Task: give the experimental result for WC (P-6m2, 2 atoms per cell, 298 K, grains in Co-bonded hard alloy, nitrided, X-ray diffraction).
Answer: conventional cell volume 20.74 Å³

Task: give the experimental result for BaZnSi (P63/mmc, Z = 2, diffraction).
Answer: conventional cell volume 161.4 Å³